Computed values

formula	space group	functional	remark	result	expt.
Al2O3	Pna21	HSE	-	HSE06 lattice thermal conductivity in the a direction at 300 K from the phonon BTE 10.20 W/(m·K); lattice thermal conductivity along the b axis at 300 K from the Boltzmann transport equation with HSE06 7.82 W/(m·K); lattice thermal conductivity along the c axis at 300 K (BTE, HSE06) 7.59 W/(m·K); phonon MFP at 50% of cumulative κL at 300 K from the HSE06 Boltzmann transport equation 33.7 nm; orientation-averaged phonon thermal conductivity at 300 K excluding phonon-isotope scattering (BTE with the HSE06 hybrid functional) 8.60 W/(m·K); 4ph share of the total scattering rate of heat-carrying phonons at 300 K (HSE06 phonon BTE) 10.9 %	Al2O3 (R-3c): thermal conductivity = 35.6 W/(m K) (in the basal plane, 295 K, laser flash); Al2O3 (phase not stated): thermal conductivity = 0.35 W/(cm K) (along c, 298 K)
Ca2VO3	P-3m1	HSE	without scattering by spins	HSE06 lattice thermal conductivity in the a direction at 300 K from the phonon BTE 24.27 W/(m·K); lattice thermal conductivity along the b axis at 300 K from the Boltzmann transport equation with HSE06 24.27 W/(m·K); lattice thermal conductivity along the c axis at 300 K (BTE, HSE06) 21.83 W/(m·K); orientation-averaged phonon thermal conductivity at 300 K excluding phonon-isotope scattering (BTE with the HSE06 hybrid functional) 24.12 W/(m·K); κph at 300 K along the most thermally conductive direction, from the BTE at the HSE06 level 24.27 W/(m·K)	-